{"formula": "LiOsF6", "sg": "R-3, #148", "xc": "r²SCAN", "total magnetic moment per atom [μ_B/atom]": 0.00}
{"formula": "Ga2AlP3", "sg": "I-4m2", "xc": "r²SCAN", "total magnetic moment per atom [μ_B/atom]": 0.00}
{"formula": "CsPtH2F8", "sg": "P-1, #2", "xc": "r²SCAN", "total magnetic moment per atom [μ_B/atom]": 0.00}
{"formula": "ordered Au2Se2.5S0.5", "sg": "Pmmn, #59", "xc": "r²SCAN", "total magnetic moment per atom [μ_B/atom]": 0.00}
{"formula": "Eu2Zn(BO3)2", "sg": "C2/m, #12", "xc": "r²SCAN", "total magnetic moment per atom [μ_B/atom]": 1.27}
{"formula": "Sr3PbNiO6", "sg": "R-3c, #167", "xc": "r2SCAN+U", "total magnetic moment per atom [μ_B/atom]": 0.00}
{"formula": "MnCoZn2", "sg": "I4/mmm, #139", "case": "under an applied pressure of 9 GPa", "xc": "r²SCAN", "total magnetic moment per atom [μ_B/atom]": 1.22}
{"formula": "Y2HfZn6", "sg": "P6/mmm, #191", "xc": "r²SCAN", "total magnetic moment per atom [μ_B/atom]": 0.06}
{"formula": "L10 CoNi", "xc": "r²SCAN", "total magnetic moment per atom [μ_B/atom]": 1.29, "experimental value": "CoNi (alloy, Fm-3m): saturation moment per atom = 1.235 μB (magnetic induction)"}
{"formula": "Ca2VO3", "sg": "Immm", "xc": "r²SCAN", "total magnetic moment per atom [μ_B/atom]": 0.00}
{"formula": "Y4Pt3Si", "sg": "Pmm2, #25", "xc": "r²SCAN", "total magnetic moment per atom [μ_B/atom]": 0.00}
{"formula": "K2CoF6", "sg": "Fm-3m, #225", "xc": "r2SCAN+U", "total magnetic moment per atom [μ_B/atom]": 0.11}
{"formula": "NaLu2CuSe4", "sg": "P2/m, #10", "xc": "r2SCAN+rVV10", "total magnetic moment per atom [μ_B/atom]": 0.00}
{"formula": "MnIn2HfO6", "sg": "R3, #146", "xc": "r2SCAN+U", "total magnetic moment per atom [μ_B/atom]": 0.00}
{"formula": "MnRu5", "sg": "P-62m, #189", "xc": "r²SCAN", "total magnetic moment per atom [μ_B/atom]": 0.00}
{"formula": "MnInF6", "sg": "P-1", "xc": "r2SCAN+U", "total magnetic moment per atom [μ_B/atom]": 0.50}
{"formula": "Ti4VNi3", "sg": "P4/mmm, #123", "xc": "r²SCAN", "total magnetic moment per atom [μ_B/atom]": 0.00}
{"formula": "Ti3NbGa2", "sg": "P-3m1, #164", "xc": "r²SCAN", "total magnetic moment per atom [μ_B/atom]": 0.00}
{"formula": "Mg3V2O7(OH)2", "sg": "P-3m1, #164", "xc": "r2SCAN+U", "total magnetic moment per atom [μ_B/atom]": 0.00}
{"formula": "Sr3In2", "sg": "I4/mmm, #139", "xc": "r2SCAN+rVV10", "total magnetic moment per atom [μ_B/atom]": 0.00}
{"formula": "Ra4LaIr3O12", "sg": "C2/m", "xc": "r²SCAN", "total magnetic moment per atom [μ_B/atom]": 0.00}
{"formula": "GaCrMo2O8", "sg": "Immm, #71", "xc": "r2SCAN+U", "total magnetic moment per atom [μ_B/atom]": 0.42}
{"formula": "Sc3Te", "sg": "P21/m, #11", "xc": "r²SCAN", "total magnetic moment per atom [μ_B/atom]": 0.00}
{"formula": "W2Tc5Ge2", "sg": "I4/mmm, #139", "xc": "GGA-PBEsol", "total magnetic moment per atom [μ_B/atom]": 0.00}
{"formula": "MnPtCo3Ni3", "sg": "Amm2, #38", "xc": "r²SCAN", "total magnetic moment per atom [μ_B/atom]": 1.46}
{"formula": "SrCo2Ga2(100) surface", "sg": "P4/nmm, #129", "case": "thickness t = 8.3 Å", "xc": "optB88-vdW", "total magnetic moment per atom [μ_B/atom]": 0.16}
{"formula": "CuZnF4", "sg": "Cmmm, #65", "xc": "r²SCAN", "total magnetic moment per atom [μ_B/atom]": 0.00}
{"formula": "La2Co2PbSi", "sg": "P4mm, #99", "case": "fixed La2Co2GeSi cell", "xc": "N12", "total magnetic moment per atom [μ_B/atom]": 0.09}
{"formula": "LiCuPdO4", "sg": "Imma, #74", "xc": "r²SCAN", "total magnetic moment per atom [μ_B/atom]": 0.00}
{"formula": "Ce3WO6Cl3", "sg": "P63/m, #176", "xc": "r2SCAN+U", "total magnetic moment per atom [μ_B/atom]": 0.23}
{"formula": "Tl2CuMn2Se6", "sg": "C2/m", "xc": "r²SCAN", "total magnetic moment per atom [μ_B/atom]": 0.48}
{"formula": "MnFe2Co4Pt2", "sg": "P3m1, #156", "case": "-2% equibiaxial strain in (0001)", "xc": "HSE", "remark": "doubtful: the cells may be in different spin or electronic states, so their differences needn't come from the stated change", "total magnetic moment per atom [μ_B/atom]": 2.00}